First-principles data

Sc2TeSe in R3m | RPA@r2SCAN | enthalpy of formation: -1.52 eV/atom
WTiSi2 in Pmn21 | PBEsol | lowest optical-branch frequency at the BZ center (negative for an imaginary mode): 127.7 cm-1 | electron-phonon coupling parameter: 0.341 | average distance an electron travels between collisions at 300 K: 4.541 nm
F-43m BP(110) on P3121 Se(10-10) | r2SCAN+rVV10 | work of separation per unit area: 1.16 J/m2 | shortest interatomic distance across the interface: 2.06 Å | interface dipole potential step ΔV: 0.132 eV
B2 AlRu in Pm-3m, biaxial ε∥ = -1.6%, (110) plane | LAK | V/N: 13.3 Å3/atom; vs experiment: unstrained AlRu (Pm-3m): volume = 13.39 Å³/atom (diffraction)
fcc Ag(110) deposited on perovskite YScO3(001) | r2SCAN+rVV10 | shortest interatomic distance across the interface: 2.22 Å | interface dipole potential step ΔV: 0.0754 eV
La4SiO8 in Pnma, N substitutional on O, Wyckoff 4c, x = 0.34, y = 0.25, z = 0.76 | r2SCAN with HSE06 band edges | zero-phonon line (ZPL) for electron capture at q = 0: 3.93 eV | relaxation energy for electron capture in charge state 0: 0.94 eV | mean phonon energy Eph for capture of an electron by the 0 charge state: 64 meV | Huang–Rhys factor (lower bound) for electron capture in the 0 charge state: 14.6 | classical activation energy for non-radiative electron capture by a centre of charge 0: 2.39 eV | emission peak energy for radiative electron capture in charge state 0: 2.99 eV
Y2Ni9Al in Cmmm | r2SCAN | Vzz(Y): 7.37 ×10²¹ V/m² | asymmetry parameter of the electric field gradient at Y: 0.08 | Vzz(Al): 3.07 ×10²¹ V/m² | asymmetry parameter of the electric field gradient at Al: 0.69 | abs(CQ) for Al: 10.9 MHz | max. NQR freq. (Al): 3.03 MHz
Sn3Pd4Si in Pm | r2SCAN | CIE L*: 81 | a* value: 0.00 | b*: 1 | CIELAB chroma C*: 1
TaSi3 deposited on a-ZrO2 | r2SCAN (remark: a learned potential made the glass) | electrode work function (WF) after interface cleavage: 4.654 eV | work of adhesion Wad for rigid separation: 1.892 J/m2
4H-ZnS in P63mc, Re substitutional on Zn (site 2 of 2), substituted fraction x = 1/16 | r2SCAN | computed widest DOS gap near the Fermi level EF: 1.314 eV | computed E_LUMO − E_HOMO: 0.000 eV; vs experiment: undoped ZnS (4H, P63mc): band gap = 3.85 eV
InSbSe in Pm | HSE06 + SOC | Seebeck coefficient S (undoped, DOS scattering, 900 K): -552 μV K⁻¹
AgTi2 in I4/mmm, -1% strain applied along the [001] axis | LAK | DOS within ~0.2 eV of EF: 0.554 states/eV per atom | Fermi velocity averaged over the Fermi surface: 3.884 10⁵ m/s